{"compound": "Al4CoLa", "space_group": "Pmma", "method": "DFT (r2SCAN)", "zero-point volume expansion [% of volume]": 0.54, "mean atomic volume Vat (T = 300 K) [Å^3/atom]": 18.30, "ρ(300 K) [g cm⁻³]": 4.63, "static-lattice bulk modulus [GPa]": 88, "incompressibility at 0 K [GPa]": 86, "incompressibility at 300 K [GPa]": 84, "measured": "volume 18.40 Å³/atom (diffraction), density 4.61 g/cm³ (orthorhombic)"}
{"compound": "B2Mn5Si", "space_group": "I4/mcm", "method": "DFT (r2SCAN)", "zero-point volume expansion [% of volume]": 0.87, "mean atomic volume Vat (T = 300 K) [Å^3/atom]": 10.28, "ρ(300 K) [g cm⁻³]": 6.55, "static-lattice bulk modulus [GPa]": 158, "incompressibility at 0 K [GPa]": 149, "incompressibility at 300 K [GPa]": 142}